- BaMg (Pm-3m): GGA-PBEsol compression modulus 18 GPa
- CaRhBi2 (P4/nmm): r2SCAN+rVV10 compression modulus 54 GPa
- tetragonal NiPt$_{3}$Zn$_{4}$ (I4/mmm, No. 139): r²SCAN compression modulus 189 GPa
- orthorhombic Hf$_{2}$V$_{2}$WO$_{12}$ (Pbcn, No. 60): r²SCAN compression modulus 49 GPa
- Heusler Co$_{2}$FeGe: r²SCAN compression modulus 212 GPa
- orthorhombic SrMg$_{2}$Ir (Cmcm, No. 63): r²SCAN compression modulus 47 GPa
- Rb4Cu3Cl10 (I4/mmm): r2SCAN+rVV10 compression modulus 36 GPa
- hexagonal TiMo$_{3}$B$_{8}$ (P$\bar{6}$m2, No. 187): r²SCAN compression modulus 293 GPa
- rhombohedral dibismuth tritelluride: r2SCAN, Reuss's bound, as under hydrostatic pressure compression modulus 16 GPa; vs experiment: bulk modulus = 32.5 GPa (alpha, rhombohedral tetradymite)
- tetragonal ScHfPt$_{6}$ (P4/mmm, No. 123): r²SCAN compression modulus 234 GPa
- monoclinic Y$_{4}$Al$_{6}$O$_{15}$ (C2/c, No. 15): r²SCAN compression modulus 110 GPa
- tetragonal Hf$_{3}$GeO$_{8}$ (I$\bar{4}$2m, No. 121): r2SCAN+rVV10 compression modulus 235 GPa
- NbMoNi6 (Pmm2): r²SCAN compression modulus 243 GPa
- tetragonal Hf$_{3}$MnRu$_{2}$ (P4/mmm, No. 123): r²SCAN compression modulus 159 GPa
- cubic MgCu$_{4}$Al (F$\bar{4}$3m, No. 216): r²SCAN compression modulus 124 GPa
- tetragonal Ni$_{15}$Cu$_{4}$Ga (P4/mmm, No. 123): r²SCAN compression modulus 205 GPa
- Co2RuAl3 (P4/mmm): r²SCAN compression modulus 184 GPa
- Mg3NiPd2Ga3 (P-62m): r²SCAN compression modulus 98 GPa
- monoclinic Na$_{4}$AlInI$_{6}$ (C2/m, No. 12): PET-OMat-S (machine-learned potential) compression modulus 14 GPa
- triclinic Ag$_{3}$TeS (P$\bar{1}$, No. 2): r²SCAN compression modulus 30 GPa
- cubic Ru$_{3}$OsSi$_{4}$ (Im$\bar{3}$m, No. 229): r²SCAN compression modulus 291 GPa
- SrMg5Sb4 (P-3m1): r²SCAN compression modulus 44 GPa
- monoclinic NiTeO$_{4}$ (P2$_{1}$/c, No. 14): r2SCAN+U compression modulus 164 GPa
- Li5AgCu4 (Cmmm): PET-MAD-S 1.6 (machine-learned potential) compression modulus 42 GPa